DFT results

With r2SCAN+rVV10, we obtain for Rb2TeSe4 [C2/m] a density of states effective mass for electrons of 1.7 m0, a Nc at 300 K of 5.4e+19 per cm³, an energy separation between the two lowest conduction bands of 0.64 eV, a hole mass of 0.72 m0, an effective hole mass for density of states calculations of 1.2 m0 and a Nv at 300 K of 3.3e+19 per cm³. Calculations on a nearest-neighbor Y(Zr)–Y(Zr) pair in baddeleyite (ZrO2) with HSE06 yield a net spin moment at charge 0 of 0 μB and a net spin moment at charge -2 of 0 μB. Calculations on triclinic C13H11Br2NO3S2 [P-1] with HSE06 yield a calculated minimum direct band gap of 2.52 eV and a calculated band-gap energy (incl. SOC) of 2.49 eV. In the lab, GaP (wurtzite, P63mc) shows a band gap of 2.13 eV (nanostructure, 4 K). Calculations on wurtzite GaP [P63mc] (+2.25% shear strain between [1-100] and [11-20]) with PBEsol yield a calculated min. direct gap of 1.203 eV. Calculations on monoclinic NaYP2O7 [P2_1] (at 300 K) with r2SCAN yield a percentage ratio of third-order to harmonic forces under classical thermal sampling of 13. Calculations on Br(S) (site 4 of 4) in orthorhombic Ta2WMoS8 [Imm2] (1 in 16) with LDA yield a near-Fermi-level density of states (DOS, window half-width ≈ 0.4 eV) of 0.413 states/eV per atom. Calculations on Ti3SiC2 on diamond(110) with r2SCAN with HSE06 band edges (remark: this method failed its lab check) yield a ΦBn of 4.53 eV and a ΦBp of 0.77 eV. Calculations on the orthorhombic PbZrF6 (110) surface [Cmme] (terminated by 2 F over F, from the bulk band edges) with r2SCAN yield an E_vac − E_VBM of 8.6 eV. Calculations on v(Pt) (q = 0) (site 2 of 3) in monoclinic Pt5PdTe12 [C2/m] (36-atom cell) with HSE06+D3(BJ) yield a near-Fermi-level density of states (DOS, window half-width ≈ 0.4 eV) of 0.290 states/eV per atom. With r2SCAN, we obtain for trigonal Sc3ZrSn2N2 [P3m1] an elastic constant C11 of 221 GPa, an elastic constant C12 of 54.4 GPa, an elastic constant C13 of 83.9 GPa, an elastic constant C33 of 224 GPa, an elastic constant C44 of 79.6 GPa and an elastic constant C14 of -0.6 GPa. With r2SCAN, we obtain for Cu4Au3Zn4 [Immm] an absorption cross section per particle volume (C_abs/V) for a small sphere immersed in water, 400 to 700 nm of 22 μm²/μm³ and an absorption cross section per particle volume (C_abs/V) for a small sphere immersed in water, 700 to 1350 nm of 3.3 μm²/μm³. With r2SCAN with HSE06 band edges, we obtain for N(Sb) in monoclinic MgTa2Ir3Sb3 [Cc] (site 4a at 0.27 0.42 0.75, in the growth that favours it most) (remark: further charges may be stable) an energy of formation for net charge 0 with the electron chemical potential at the VBM of 6.74 eV, an energy of formation for net charge -1 with the electron chemical potential at the VBM of 6.85 eV, an energy of formation for net charge -3 with the electron chemical potential at the VBM of 8.08 eV and an energy of formation for net charge -4 with the electron chemical potential at the VBM of 8.92 eV. With r2SCAN, we obtain for tetragonal Mn2RhPt [I4/mmm] an average volume per atom of 14 Å3/atom. Calculations on cubic Mo2Mn21C6 [Fm-3m] with r2SCAN yield a mean Mo Bader volume of 15.3 Å³, a mean Mn Bader volume of 10.4 Å³ and a mean C Bader volume of 9.6 Å³. With PET-OMAD-S+D3(BJ) (machine-learned potential), we obtain for rhombohedral Mg2Hg3Se3Te2 [R3m] (-1.5% biaxial strain in the (0001) plane) an average volume per atom of 29 Å3/atom. Calculations on monoclinic Ba2PtSb2 [C2/m] with HSE06 yield a calculated band-gap energy of 0.0 eV.